First-principles data

Q: What does r2SCAN+U give for BeMn2O4 [P2_1/c]?
A: The max. atomic moment is 3.40 μ_B, the magnetization is 0.00 T and the energy gain of the FM state over the most stable alternative spin configuration is -11 meV per magnetic atom.

When NaZnPO4 (P21/c) is measured, the volume is 12.75 Å³/atom (diffraction).
Task: estimate the GGA-PBEsol result for NaZnPO4 [I-4].
Answer: V/N 13.3 Å³/atom

Q: What does r2SCAN, for the best-conducting or the mean polarisation give for MgPtAl [P4/nmm] (remark: above a zero of ε1 at 7.72 eV that is too damped to count)?
A: The energy of the lowest-lying plasmon mode for the most conducting or the mean polarization is 17.25 eV.

Task: estimate the VASP (PBEsol with hybrid band edges) result for GaAs:Zn ([Zn] = 10^19.6 cm⁻³, growth temperature 1000 °C, anion share 0.6).
Answer: common logarithm of the solubility per cubic centimeter 20.44 and supersaturation (μ − μ_sat) -0.389 eV

Task: estimate the DFT-LDA result for NiZn3 [P4/mmm] (at the lattice parameters of NiCu3) (remark: doubtful).
Answer: ⟨vF⟩ 6.755 10⁵ m/s

Task: estimate the r²SCAN result for HfTiCN [P3m1] (at the lattice parameters of HfMoCN).
Answer: mean nearest-neighbor separation 2.217 Å and Ti-site bond length averaged over the 6 nearest neighbours 2.204 Å

Q: What does r²SCAN give for Nb4NiSi [P4/mcc]?
A: The transport spin polarization (negative if minority spins dominate) is 0.0 %, the minimum plasma frequency over all directions is 2.22 eV, the highest Drude plasma frequency along any direction is 3.38 eV, the resistivity–MFP product is 16.5 10⁻¹⁶ Ω m², the resistivity × electron MFP, best axis is 10.7 10⁻¹⁶ Ω m² and the ρλ figure of merit along the least favorable axis is 22.5 10⁻¹⁶ Ω m².

In the lab, SiO2 (P41212) shows a density of 2.26 g/cm³ (cristobalite, X-ray density, phase in fly ash sintered at 1200 C, X-ray diffraction) and a cohesive energy of 6.4 eV per atom (α-cristobalite).
Q: What does GGA-PBE give for α-cristobalite SiO2 [P4_12_12]?
A: The density ρ is 2.17 g/cm³, the energy relative to the most stable decomposition products is 3 meV per atom and the cohesive energy of the solid is 6.38 eV atom⁻¹.

Experimentally, CsH (Fm-3m) has a volume of 32.40 Å³/atom (diffraction).
Q: What does r2SCAN+rVV10 give for CsH [Pm-3m]?
A: The V/N is 26.6 Å³/atom.

Task: estimate the HSE result for Cs2BaTe2 [P-3m1].
Answer: calculated Eg (direct) 2.98 eV

Q: What does r²SCAN give for ZrSnN2 [R-3m]?
A: The ΔEf is -0.66 eV atom⁻¹.

Q: What does vdW-DF-cx give for ordered Sc0.5In0.5N [R3m]?
A: The ΔEf is -1.06 eV atom⁻¹.

Experiment gives unstrained Si (Fd-3m) a smallest direct gap of 3.4 eV (300 K).
Q: What does SCC-DFTB (tight binding) give for hexagonal diamond Si ((10-10)-plane biaxial strain: +0.5%)?
A: The calculated direct gap Eg,dir is 1.137 eV.

Q: What does r²SCAN give for LuHfTaO6 [P2/c]?
A: The density ρ is 9.40 g/cm³, the energy relative to the most stable decomposition products is 35 meV per atom and the cohesive energy of the solid is 7.55 eV atom⁻¹.

Q: What does GGA-PBE give for K2PdC2 [P-3m1]?
A: The V/N is 24.4 Å³/atom.

Q: What does DFT-LDA give for TiWMoNi [F-43m]?
A: The V/N is 13.9 Å³/atom.

Task: estimate the r2SCAN+rVV10 result for NaMo3Te9 [Cm].
Answer: ΔEf -0.27 eV atom⁻¹

Task: estimate the r²SCAN result for Zr2TiN3 [P-3m1].
Answer: density ρ 6.71 g/cm³, energy relative to the most stable decomposition products 43 meV per atom and total density of states (TDOS) at EF 0.35 per eV per atom

Q: What does HSE give for Al4SiS4 [I-4]?
A: The calculated Eg (direct) is 2.96 eV.

Q: What does GGA-PBEsol give for CuPt-ordered GaAs0.5Sb0.5 (-1.5% axial strain in the [0001] direction)?
A: The V/N is 25.6 Å³/atom.

Q: What does r2SCAN, of the electrons alone, at long wavelengths give for BiMg2O2(PO4) [Pnma]?
A: The refractive index is 1.821 and the Δn is 0.132.

In the lab, CdO (Fm-3m) shows a cohesive energy of 147.5 kcal/mol, or 3.198 eV per atom. In the lab, CdO (cubic, Fm-3m) shows a density of 8150 kg/m³ (298 K).
Q: What does r²SCAN give for wurtzite CdO?
A: The density ρ is 6.56 g/cm³ and the cohesive energy of the solid is 3.13 eV atom⁻¹.

Task: estimate the an independent-particle absorption spectrum (r2SCAN, shifted to HSE06's gap) result for AlSnSbO6 [P312] (gap: HSE06, wavelength: 589, thickness: 500).
Answer: Abbe value 37.3

Task: estimate the PW91 result for scrutinyite-type SnO2(100) surface (slab thickness = 9.6 Å) (remark: doubtful: it includes the strain energy of another functional's geometry).
Answer: γ_surf 1.66 J/m2

Task: estimate the r2SCAN+rVV10 result for LaThN2Br [P2/m].
Answer: r2SCAN BTE 4ph share of heat-carrying phonon scattering at T = 300 K 9 % and largest eigenvalue of κ_lat (r2SCAN, phonon BTE, T = 300 K) 10.65 W/(m K)

Q: What does PET-OMat-S (machine-learned potential) give for NbVC2 [P-6m2]?
A: The lowest zone-centre optic mode frequency (negative when imaginary) is 247.6 cm-1.

Task: estimate the r2SCAN+rVV10 result for NaTlCl3 [R3].
Answer: total magnetic moment per atom 0.00 Bohr magnetons per atom

In experiments on unstrained In0.5Ga0.5P (alloy, F-43m), the band gap is 1.9 eV (298 K, direct, random alloy (disordered Ga/In)).
Task: estimate the GW (G₀W₀@PBEsol) result for CuAu-ordered In0.5Ga0.5P [P-4m2] ((001)-plane biaxial strain: +3%).
Answer: calculated direct gap Eg,dir 1.410 eV

Q: What does r2SCAN+rVV10 give for Cs2HfO3 [C2/m]?
A: The density ρ is 7.34 g/cm³, the energy relative to the most stable decomposition products is 208 meV per atom and the cohesive energy of the solid is 5.35 eV atom⁻¹.

Q: What does r2SCAN+rVV10 give for HgCdS2 [Ibam]?
A: The density ρ is 6.48 g/cm³, the energy relative to the most stable decomposition products is 48 meV per atom and the cohesive energy of the solid is 2.52 eV atom⁻¹.

Measurements on SiS2 (I-42d) find a volume of 21.34 Å³/atom (diffraction).
Task: estimate the rev-vdW-DF2 result for CdI2-type SiS2 [P-3m1].
Answer: V/N 18.2 Å³/atom

Q: What does r²SCAN give for BaLaRu2O6 [R32]?
A: The V/N is 12.7 Å³/atom.